First-principles data

- β-lithium iodate: r²SCAN mean atomic volume 14.6 A^3/atom; vs experimental value: volume 14.49 Å³/atom (diffraction)
- NaVCl4 (space group C2/c): r²SCAN+U+rVV10 zz component of the Na electric-field-gradient tensor in its principal axis system -0.48 ×10²¹ V/m², asymmetry parameter η of the Na EFG tensor 0.88, magnitude of C_Q(Na) 1.20 MHz, max. NQR freq. (Na) 0.675 MHz, zz component of the V electric-field-gradient tensor in its principal axis system -8.13 ×10²¹ V/m², asymmetry parameter η of the V EFG tensor 0.01
- RbLuO2 (space group R-3m): an estimate of Ce³⁺'s light (PBEsol ΔSCF and a learned potential's force constants) estimated Ce³⁺ Stokes shift 0.25 eV, predicted full width at half maximum of each of the two Ce³⁺ emission sub-bands at 300 K 218 meV
- CaZnO2 (space group Pmc21): HSE06 ε_inf 3.30, frequency of the softest optical mode at the Brillouin-zone center 90 cm⁻¹, highest zone-centre vibrational frequency including the LO shift 605 cm⁻¹